DFT results

## MgV6O5F19 (P1, triclinic)
r²SCAN+U+rVV10 results
bulk over shear modulus: 1.80
longitudinal sound speed: 4.02 km/s
transverse sound speed: 2.27 km/s
mean sound speed: 2.53 km/s
Debye temperature: 325 K
minimum lattice thermal conductivity: 0.89 W/(m K)

## CaLaFeWO6 (P1)
r²SCAN+U results
bulk over shear modulus: 2.69
longitudinal sound speed: 5.76 km/s
transverse sound speed: 2.87 km/s
mean sound speed: 3.22 km/s
Debye temperature: 413 K
minimum lattice thermal conductivity: 1.2 W/(m K)

## Sr2Au6Zn3 (R-3c, rhombohedral)
r²SCAN results
remark: metallic, and in good metals electrons carry most of the heat
bulk over shear modulus: 3.52
longitudinal sound speed: 3.23 km/s
transverse sound speed: 1.46 km/s
mean sound speed: 1.65 km/s
Debye temperature: 180 K
minimum lattice thermal conductivity: 0.46 W/(m K)

## Hf2Ti4In2N (I4/mmm, tetragonal)
r²SCAN results
remark: metallic, and in good metals electrons carry most of the heat
bulk over shear modulus: 2.13
longitudinal sound speed: 4.88 km/s
transverse sound speed: 2.62 km/s
mean sound speed: 2.92 km/s
Debye temperature: 336 K
minimum lattice thermal conductivity: 0.84 W/(m K)

## SrAgBiTe3 (P21/m)
r²SCAN+rVV10 results
bulk over shear modulus: 2.03
longitudinal sound speed: 3.01 km/s
transverse sound speed: 1.64 km/s
mean sound speed: 1.83 km/s
Debye temperature: 171 K
minimum lattice thermal conductivity: 0.34 W/(m K)

## Sr2CuGe2 (C2/m, monoclinic)
r²SCAN results
remark: metallic, and in good metals electrons carry most of the heat
bulk over shear modulus: 1.62
longitudinal sound speed: 4.17 km/s
transverse sound speed: 2.43 km/s
mean sound speed: 2.69 km/s
Debye temperature: 273 K
minimum lattice thermal conductivity: 0.58 W/(m K)

## Ba3AgIn (Cmcm, orthorhombic)
r²SCAN+rVV10 results
remark: metallic, and in good metals electrons carry most of the heat
bulk over shear modulus: 1.82
longitudinal sound speed: 2.43 km/s
transverse sound speed: 1.37 km/s
mean sound speed: 1.52 km/s
Debye temperature: 131 K
minimum lattice thermal conductivity: 0.24 W/(m K)

## Ti3V3C (Fd-3m, cubic)
r²SCAN results
remark: metallic, and in good metals electrons carry most of the heat
bulk over shear modulus: 3.12
longitudinal sound speed: 6.51 km/s
transverse sound speed: 3.09 km/s
mean sound speed: 3.47 km/s
Debye temperature: 432 K
minimum lattice thermal conductivity: 1.2 W/(m K)

## NaCSO3Cl3·H2O (P21/c, monoclinic)
r²SCAN+rVV10 results
bulk over shear modulus: 2.26
longitudinal sound speed: 3.55 km/s
transverse sound speed: 1.87 km/s
mean sound speed: 2.09 km/s
Debye temperature: 253 K
minimum lattice thermal conductivity: 0.67 W/(m K)

## Mg4PdGa2 (Cmmm)
r²SCAN results
remark: metallic, and in good metals electrons carry most of the heat
bulk over shear modulus: 1.48
longitudinal sound speed: 5.30 km/s
transverse sound speed: 3.16 km/s
mean sound speed: 3.49 km/s
Debye temperature: 391 K
minimum lattice thermal conductivity: 0.91 W/(m K)

## SnTe (Pnma, orthorhombic)
r²SCAN+rVV10 results
bulk over shear modulus: 1.63
longitudinal sound speed: 2.70 km/s
transverse sound speed: 1.57 km/s
mean sound speed: 1.74 km/s
Debye temperature: 163 K
minimum lattice thermal conductivity: 0.32 W/(m K)
lab value: SnTe (Fm-3m): longitudinal speed of sound = 3.23 km/s (298 K), transverse speed of sound = 1838 m/s, mean speed of sound = 2.066 km/s (polycrystal, 295 K, ultrasonic pulse-echo); SnTe (cubic, Fm-3m): Debye temperature = 140 K

## Ca5Mg4Al (P4/mmm)
r²SCAN results
remark: metallic, and in good metals electrons carry most of the heat
bulk over shear modulus: 1.65
longitudinal sound speed: 5.38 km/s
transverse sound speed: 3.11 km/s
mean sound speed: 3.46 km/s
Debye temperature: 331 K
minimum lattice thermal conductivity: 0.67 W/(m K)